First-principles data

Q: What does LAK give for Ru2ZnAl3 [Cmmm] (on the lattice of Ru2AuAl3)?
A: The calculated band gap is 0.00 eV.

Q: What does hybrid DFT (HSE06) give for HgAl2S4 [I-4]?
A: The calculated band gap is 3.13 eV.

Task: estimate the hybrid DFT (HSE06) result for WIrCsO$_{6}$ [Imma].
Answer: calculated band gap 0.97 eV

Q: What does r2SCAN+rVV10 give for CuBiP$_{2}$Se$_{6}$ [R-3]?
A: The calculated band gap is 1.24 eV.
As measured, CuBiP2Se6 (P-31c) has a band gap of 1.2 eV (powder, 295 K, diffuse reflectance).

Q: What does hybrid DFT (HSE06) give for C$_{3}$CsN$_{3}$Re [Fm$\bar{3}$m, cubic]?
A: The calculated band gap is 0.00 eV.

Task: estimate the hybrid DFT (HSE06) result for ScSeS [P-1].
Answer: calculated band gap 1.94 eV

Q: What does DFT (r2SCAN) give for RhFe$_{3}$Zr$_{2}$ [P6$_{3}$/mmc]?
A: The calculated band gap is 0.00 eV.

Q: What does DFT (r2SCAN) give for CrRbS$_{2}$ [R-3m]?
A: The calculated band gap is 1.80 eV.

Q: What does hybrid DFT (HSE06) give for Cu$_{3}$LaSr$_{2}$O$_{6}$ [Pmma]?
A: The calculated band gap is 2.70 eV.

Q: What does mBJ give for AlInO$_{2}$ [Pna2$_{1}$]?
A: The calculated band gap is 1.74 eV.

Q: What does r2SCAN+rVV10 give for trigonal Ge$_{2}$Sb$_{2}$Te$_{5}$?
A: The calculated band gap is 0.30 eV.
Experiment gives it an optical gap of 0.5 eV (hexagonal).

Task: estimate the r2SCAN+rVV10 result for AgB$_{2}$PO$_{6}$ [C2/c].
Answer: calculated band gap 2.54 eV

Q: What does HSE12 give for AgCd2AlSe4 [Pmm2]?
A: The calculated band gap is 0.90 eV.

Q: What does r2SCAN+U give for ScMnCdHoO$_{6}$ [P-1] (remark: 4f levels left out)?
A: The calculated band gap is 2.79 eV.

Q: What does DSH give for Bi$_{2}$RbKS$_{4}$ [C2]?
A: The calculated band gap is 3.00 eV.

Q: What does hybrid DFT (HSE06) give for SnCd$_{2}$S$_{3}$ [Pmmn] (at the lattice parameters of Pb$_{2}$SnS$_{3}$) (remark: doubtful: a control may not isolate what it is meant to, or may not be quite as described)?
A: The calculated band gap is 1.01 eV.